Simulation summary

In experiments on ZrCl4 (P2/c), a = 6.361, b = 7.407, c = 6.256 Å (X-ray diffraction, on the paper's own axes). We ran revPBE+D3 on ZrCl4 (zirconium(IV) chloride) (P2/c) and found that its unit-cell edge length a is 6.281 Å, its cell length b is 7.368 Å, its c is 6.189 Å and its β angle is 108.68 deg.
When Ta2Sn2S7Se (P3m1) (-1.5% uniaxial strain along [11-20]) is calculated with r2SCAN+D3(BJ), the unit-cell edge length a is 3.527 Å, the c is 24.00 Å, the mass density is 5.852 g/cm^3, the average nearest-neighbor distance is 2.515 Å, the minimum first-shell coordination distance d_min of S is 2.481 Å and the longest S bond length in the first coordination shell is 2.542 Å.
When Tl2O3 (Ia-3) is measured, a = 10.543 Å (avicennite, diffraction). We ran r2SCAN on bixbyite-type thallium sesquioxide and found that its unit-cell edge length a is 10.622 Å.
Experiment gives Na2SrGeS4 (R3c) a = 23.543, c = 6.946 Å (296 K, diffraction). We ran revTPSS on Na2SrGeS4 (R3c) and found that its unit-cell edge length a is 23.728 Å and its c is 6.961 Å.
We ran PBEsol on Pb substituting for Si (5-fold site) in Mg5Si3 (I4/mcm) (16.7% Pb) and found that its unit-cell edge length a is 6.895 Å, its c is 13.53 Å, its average distance from the dopant site to its nearest neighbor is 2.652 Å and its volumetric strain based on volume per atom is 4.836 %.
Measurements on Nb2SnC (P63/mmc) find a = 3.241, c = 13.802 Å. We ran r2SCANh on niobium tin carbide MAX phase and found that its unit-cell edge length a is 3.257 Å and its c is 13.719 Å.
When Au3Cu4Si (P4/mmm) is calculated with r2SCAN (remark: doubtful), the unit-cell edge length a is 2.797 Å, the c is 14.39 Å and the longest Cu bond length in the first coordination shell is 3.100 Å.
We ran vdW-DF-cx on Na2Zn3(SeO3)4 (C2/c) and found that its unit-cell edge length a is 12.168 Å, its cell length b is 6.673 Å, its c is 14.684 Å and its β angle is 90.39 deg.